Simulation summary

FeIr5 [P2/m] was studied in r2SCAN with spin–orbit coupling, where its magneto-crystalline anisotropy energy density K_MCA equals 3.60 MJ/m³ and its magnetic anisotropy energy (MAE) equals 1.9 meV per magnetic atom.
BaAuTe2 [I-42d] was studied in r2SCAN+rVV10, where its Fermi-level density of states equals 0.23 per eV per atom.
MgCoIr [Imma] was studied in r2SCAN, where its N(E_F) with SOC equals 0.49 per eV per atom and its cohesive energy including spin-orbit coupling equals 4.44 eV/atom.
Within r2SCANh, PbNi2SnO6 [R3] is found to have a r²SCANh bandgap E_g of 1.29 eV and an E_g,dir − E_g (r2SCANh) of 0.10 eV.
Within r2SCAN, La2YMg6 [P6/mmm] is found to have an EFG V_zz (Mg) of 0.93 ×10²¹ V/m², an EFG asymmetry (Mg) of 0.03, an abs(C_Q) for Mg of 4.48 MHz and a highest Mg NQR frequency of 1.34 MHz.
MnPdRhS4 [Imma] was studied in r2SCAN with spin–orbit coupling, where its orbital moment μ_L of Rh for spins parallel to the a axis equals -0.003 Bohr magnetons.
Cs2SeF2BrCl3 [Fmm2] was studied in rMS-RPBEl, where its cell volume per atom equals 36.8 A^3/atom.
Within r2SCAN, BaMg3Pt2 [C2/m] is found to have an optical reflectivity R at 450 nm of 46 %, an optical reflectivity R at 550 nm of 62 %, an optical reflectivity R at 633 nm of 66 % and an optical reflectivity R at 650 nm of 66 %.
In2AlGaN3As [P3m1] ((1+1) SL) was studied in PBEsol, where its computed E_gap equals 0.00 eV.
Within r2SCAN+U+rVV10, Ag2CoCl4 [I-42m] is found to have an Ag 4d electron count per atom (filled states) of 9.9, an occupied Ag 4d band center relative to the valence band maximum of -1.83 eV, a Co 3d electron count per atom (filled states) of 7.2, an occupied Co 3d band center relative to the valence band maximum of -3.80 eV, a Cl 3p electron count per atom (filled states) of 5.6 and an occupied Cl 3p band center relative to the valence band maximum of -3.00 eV.
BaSrZnF6 [P-31c] was studied in r2SCAN, where its formation energy equals -3.58 eV/atom.
Within r2SCAN, Co2NiPt3 [Cmmm] is found to have an EFG V_zz (Ni) of 2.56 ×10²¹ V/m², an abs(C_Q) for Ni of 10.0 MHz and a highest Ni NQR frequency of 5.03 MHz.
The (100) facet of Pb4SnSe5 [C2/m] (12.4 Å thick layer) was studied in HSE06, where its CBM depth below vacuum equals 3.61 eV.
Pd4InSn12 [Im-3] was studied in r2SCAN, where its color coordinate L* equals 87, its CIE a* equals -1, its CIE 1976 b* coordinate equals 0.00 and its metric chroma C*_ab equals 1.
Within r2SCAN, La5ZnSi3 [P-62m] is found to have a cell volume per atom of 27.6 A^3/atom.
The (100) facet of Pb4ZrTiO12 [Cmmm] was studied in r2SCAN+rVV10, where its semilocal ionisation potential IP = E_vac − E_V equals 7.66 eV and its CBM depth below vacuum (semi-local functional) equals 6.39 eV.
Within r2SCAN, Ba2PtZrO6 [Fm-3m] is found to have a highest O NQR frequency of 2.09 MHz.
As measured, TeO2 (P41212) has a smallest direct gap of 3.79 eV (alpha-TeO2 (paratellurite), powder, diffuse reflectance spectroscopy). alpha-TeO2 [P4_12_12] (single point on the r2SCAN geometry) was studied in G₀W₀@PBE, where its computed min. direct gap equals 4.44 eV.
Mg2AlO2(BO3) [Pbam] (ion: Mn2+) was studied in a hybrid's calculation of manganese's light (HSE06 ΔSCF on r2SCAN+U's structure, scaled to measurement), where its photon energy of Mn(II) emission equals 1.5 eV.
Within r2SCAN, SiO2 [C2221] is found to have a nearest-neighbour bond length d(Si–O) of 1.60 angstrom.
Within r2SCAN, NiOsSb4 [P21/c] is found to have a cell volume per atom of 21.8 A^3/atom.
Within HSE06, CsMnZrF7 [Cmcm] is found to have a maximum magnitude of the atomic-sphere moment μ(Mn) of 4.32 Bohr magnetons.
AgFe2F8 [C2/m] was studied in r2SCAN+U, where its ΔE_hull equals 82 meV/atom and its density ρ equals 4.51 g/cc.
Mg6IrAu5 [Cmmm] was studied in r2SCAN, where its product of resistivity and electron mean free path along the least favourable axis equals 12.1 ×10⁻¹⁶ Ω m².